crystal; symmetry; case; method; remark; result; observed
chalcopyrite ZnSnSb2; -; -; Boltzmann equation in r2SCAN+rVV10; -; "ratio of coherence conductivity κ_c to total lattice thermal conductivity κ_L at room temperature (BTE with the r2SCAN functional) 1.00 %; highest-to-lowest directional ratio of lattice thermal conductivity κ_l at room temperature obtained by solving the BTE with r2SCAN force constants 1.05; smallest principal value of the lattice thermal conductivity tensor at room temperature from the Boltzmann transport equation with r²SCAN 12.00 W m⁻¹ K⁻¹; mean phonon Γ/ω at room temperature (r2SCAN BTE) 0.80 %; isotropically averaged lattice contribution to the thermal conductivity at room temperature (vdW-corrected r2SCAN) 12.4 W m⁻¹ K⁻¹"; thermal conductivity 4.1 W/(m K) (polycrystal, 85% dense, 295 K, less the electrons' part, laser flash)
CrSi2; P4/mmm; -; PBEsol; not the ground state; "longitudinal sound speed in the polycrystalline material 7.773 km/s; transverse wave speed c_T in a polycrystalline solid 4.329 km/s; elastic-constant Debye temperature T_D 605.7 K"; CrSi2 (P6222): Debye temperature 793 K (single crystal, from elastic constants, from the single-crystal elastic constants of Nakamura)
trigonal Na2PdC2; P-3m1; -; r2SCAN; without LO-TO splitting; ω_max(Γ) 1886 cm^-1; highest zone-centre phonon 1862 cm⁻¹ (powder, Raman)
orthorhombic Ca3Ta4Nb2O12; Cmm2; temperature: 300; HSE06; -; "isotropic average of κ_l at room temperature in the absence of isotopic disorder (HSE06 Boltzmann transport calculation) 22.04 W m⁻¹ K⁻¹; relative weight of the four-phonon channel in the scattering of phonons that carry heat, from HSE06-based Boltzmann transport at room temperature 3.6 %; phonon mean free path at 50% cumulative lattice thermal conductivity at room temperature (BTE, HSE06) 74.0 nm"; -
MnPdTeO6; P-31c; -; r2SCAN+U; -; "modulus of rigidity 63.1 GPa; elastic modulus (E) 163 GPa; Poisson's ratio ν 0.29; calculated density 6.09 g/cc; bulk modulus B 119 GPa; universal elastic anisotropy (A_U) 0.70"; -
tetragonal WTaPd4; P4/mmm; -; PET-OMat-S (machine-learned potential); -; heat of formation -0.21 eV atom⁻¹; -
WO2; Pbcn; -; r2SCAN; -; calculated energy band gap 0.00 eV; -
ilmenite-type CaSnO3 (10-14) on a MgAl2O4 (110) substrate; -; -; r2SCAN+rVV10; -; "ideal work of separation 2.14 J m⁻²; smallest cross-interface atomic separation 1.89 Å; interface dipole (ID) -0.47 eV"; -
triclinic H2GaCl5; P1; -; evGW0@r2SCAN; -; calculated energy band gap 8.31 eV; -
tetragonal Fe5Si2B (110) surface; I4/mcm; terminated by half a plane of Fe2Si2, with 2 Fe beneath; r2SCAN; -; specific surface energy 2.39 J m⁻²; -
BaMn2As2; I4/mmm; -; r2SCAN; -; "nearest-neighbour bond length d(Mn–As) 2.55 Å; nearest-neighbour bond length d(Ba–As) 3.50 Å"; -
monoclinic CsBeNpTe3; P2_1/m; -; r2SCAN+rVV10; -; absolute local spin moment on Np including SOC 3.67 μB; -
Ti2NbVO8; P2/m; -; PBEsol; -; heat of formation -2.87 eV atom⁻¹; -
trigonal Ba3Cu2Zn2As4; P-3m1; -; r2SCAN+rVV10; -; "Ba 5d partial density of states at the Fermi level per eV per Ba atom 0.044; Cu 3d partial density of states at the Fermi level per eV per Cu atom 0.014; Zn 3d partial density of states at the Fermi level per eV per Zn atom 0.00; As 4s partial density of states at the Fermi level per eV per As atom 0.001; As 4p partial density of states at the Fermi level per eV per As atom 0.020"; -
cubic RhCuZn2; Fm-3m; -; r2SCAN; -; "Rh 4d partial density of states at the Fermi level per eV per Rh atom 0.60; Cu 3d partial density of states at the Fermi level per eV per Cu atom 0.12; Zn 3d partial density of states at the Fermi level per eV per Zn atom 0.011"; -
Z phase (NbCrN); -; +4.5% shear, axes [100] and [001]; PBEsol+DMFT; -; "largest local d moment surviving at long times in the paramagnet 0.092 μB; largest instantaneous d-shell magnetic moment 1.917 μB; mass enhancement m*/m 1.225"; -